Calculations on CuAgAu4 (space group C2/m) with DFT-r2SCAN yield a C44 of 41.0 GPa, a C55 of 23.9 GPa, a C66 of 37.1 GPa, a C15 of 6.8 GPa, a C25 of 7.3 GPa and a C35 of -13.9 GPa.

Calculations on Au6In2Ag (space group C2/m) with DFT-HSE06 yield a calculated electronic band gap of 0.00 eV.

Calculations on the $\mathrm{W_{Ta}}$ defect in Bi$_4$Ta$_2$O$_{11}$ (space group P$\bar{1}$, triclinic) (site 2i at 0.41 0.2 0.69) with DD-RSH-CAM yield an E(+/0) - E$_{VBM}$ of 3.21 eV, a donor ionization energy (+/0) of 1.46 eV, an acceptor ionization energy (0/-) of 3.64 eV and an E$_{CBM}$ - E(0/-) of 1.03 eV.

With DFT-r2SCAN, we obtain for Sr$_2$NiAl$_4$Ge$_2$ (space group I4/mmm, tetragonal) an unscreened intraband plasma energy of 1.89 eV, a minimum Drude plasma frequency over polarization directions of 1.09 eV, a position of the lowest plasmon resonance of 14.31 eV, an opaque-surface solar absorptance α$_{sol}$ of 53 %, a luminous transmittance of a 10 nm thick film of 21 % and a width of the hyperbolic region of 0.00 eV.

With r2SCAN+rVV10, we obtain for Pnma Ru2Si(010) on Cmc21 Si2N2O(110) a minimum interfacial distance of 1.79 Å and an interface dipole Δ of -0.30 eV.

With r2SCAN+U, we obtain for Ca2CoF6 (space group P21/c) an energy separation between the spin-up and spin-down valence band maxima of 0.75 eV and a width of the fully spin-polarized energy window above the CBM of 1.19 eV.

With r2SCAN+rVV10, we obtain for Cs$_2$CoMnS$_4$ (space group Fddd, orthorhombic) a magnetic moment of 0.00 μB/atom.

Calculations on Ag$_3$BiSb$_2$S$_6$ (space group P$\bar{1}$, triclinic) with r2SCAN shifted to the HSE06 gap yield a n$_∞$ of 3.10, an electronic part of the relative permittivity (ε$_{el}$) of 9.59, a refractive index at a wavelength of 589 nm of 3.66, a Δn (long-wavelength limit) of 0.122, a Δn(589 nm) of 0.185 and a direct absorption edge (α = 1 μm⁻¹) of 2.11 eV.

Calculations on C$_{15}$H$_{15}$ClN$_4$O$_4$ (space group P$\bar{1}$, triclinic) with r2SCAN+rVV10 yield an effective hole mass along a direction 25° from the a axis of 14 m_0 and a hole effective mass m$_h$* at 16° to the [10$\bar{1}$] axis of 18 m_0.

With r2SCAN+rVV10 shifted to the HSE06 gap, we obtain for C10H8BrNO2 (space group P-1) a direct absorption edge (α = 1 μm⁻¹) of 3.98 eV, a calculated E$_{onset}$ − E$_g$ of 0.20 eV, a direct absorption edge (α = 10 μm⁻¹) of 4.16 eV, an α at 589 nm (direct transitions only) of 0.00 per μm and an ideal PCE at 0.5 μm absorber thickness (direct transitions only) of 0.1 %.

With r2SCAN with spin–orbit coupling, we obtain for conduction electrons in MoP$_2$O$_8$ (space group P2$_1$2$_1$2, orthorhombic) (remark: The electrons are so heavy that they may hop rather than move in bands, which the calculation assumes) a thermoelectric power (TEP) at 900 K with doping of 1e+18 per cubic centimetre of -817 μV K⁻¹, a thermoelectric power (TEP) at 900 K with doping of 1e+19 per cubic centimetre of -619 μV K⁻¹, a thermoelectric power (TEP) at 900 K with doping of 1e+20 per cubic centimetre of -420 μV K⁻¹ and a thermoelectric power (TEP) at 900 K with doping of 1e+21 per cubic centimetre of -219 μV K⁻¹.

Calculations on mixed-valence perovskite CsAuI$_3$ with r2SCAN and r2SCAN+rVV10 yield an electronic part of the relative permittivity (ε$_{el}$) of 11.8, an ionic part of the relative permittivity of 4.17, an index of refraction (n) of 3.44, a birefringence magnitude of 1.680, a reflectance in the transparent region below the gap of 0.302 and an electronic polarizability of 37.8 Å³ per formula unit.

Calculations on Na (space group Im-3m) with r2SCAN+D3 yield a P-wave velocity of 3.42 km s⁻¹, a transverse speed of sound of 1.72 km s⁻¹ and a T$_D$ of 161 K. As measured, it has a longitudinal speed of sound of 3310 m/s, or 3.31 km/s (293 K), a transverse speed of sound of 1.7 km/s (293 K) and a Debye temperature of 158 K (bcc).

With DFT-r2SCAN, we obtain for the (10$\bar{1}$1) hexagonal elpasolite Cs$_2$NaAlF$_6$ surface (0.5 F (out of 3 F) termination above F and, on the other side, 2.5 F (out of 3 F) termination above Cs) a mean E$_{surf}$ of 0.57 J m⁻², an occupied surface-state energy referenced to the valence band top of 1.20 eV, an energy separation of unfilled surface states below the conduction-band bottom of 1.01 eV and a mean direction-averaged surface stress (tensile positive) of 0.0 N/m.

Calculations on KNiRhCl$_6$ (space group P$\bar{3}$1c, trigonal) with DFT-HSE06 yield a highest spin magnetic moment among all atomic sites of 1.641 μ_B.

Calculations on Na3Ac2PuSe6 (space group C2/m) with r2SCAN+rVV10 yield a shortest Pu–Se distance of 2.96 Å, a shortest Na–Se distance of 3.04 Å and a shortest Ac–Se distance of 3.08 Å.

With DFT (LDA), we obtain for GeSbTe$_3$ (space group R3m, rhombohedral) (-2.4% uniaxial strain along [1-100]) a lowest zone-centre optic mode frequency (negative when imaginary) of 47.05 1/cm.

With DFT-r2SCAN, we obtain for Y2Cu2In (space group P4/mbm) a calculated electronic band gap of 0.00 eV.

With DFT-HSE06, we obtain for HgMnTe$_2$ (space group P$\bar{4}$m2, tetragonal) a calculated electronic band gap of 1.53 eV.

With DFT-r2SCAN, we obtain for CaLaIn$_2$ (space group P4/mmm, tetragonal) a resistivity–mean free path product along the worst axis of 19.4 ×10⁻¹⁶ Ω m².

With DFT-r2SCAN, we obtain for LaNiRhGaSn (space group P4/nmm, tetragonal) a Ni NQCC (absolute value) of 6.54 MHz, a highest ν$_{NQR}$(Ni) of 3.27 MHz, an electric field gradient V$_{zz}$ at Ga of -1.25 ×10²¹ V/m², an asymmetry parameter of the electric field gradient at Ga of 0.00, a Ga NQCC (absolute value) of 5.19 MHz and a highest ν$_{NQR}$(Ga) of 2.59 MHz.

With DFT-HSE06, we obtain for the (010) LaTaO$_4$ surface (space group C2/c, monoclinic) (2 O termination above La, from the bulk band edges) an E$_{vac}$ − E$_{CBM}$ of 2.21 eV.

With RPBE, we obtain for C40 TaGe$_2$ (compare: mixture) a V$_{RPBE}$ of 16.71 Å3/atom and a RPBE formation energy of -0.181 eV atom⁻¹. Experimentally, it has a volume of 15.79 Å³/atom (diffraction).

With r2SCAN+rVV10 with HSE06 band edges, we obtain for PbS(100) on top of BaZnOS(010) a valence band lineup (PbS measured from BaZnOS) of 1.26 eV and a conduction band lineup (PbS measured from BaZnOS) of -1.68 eV.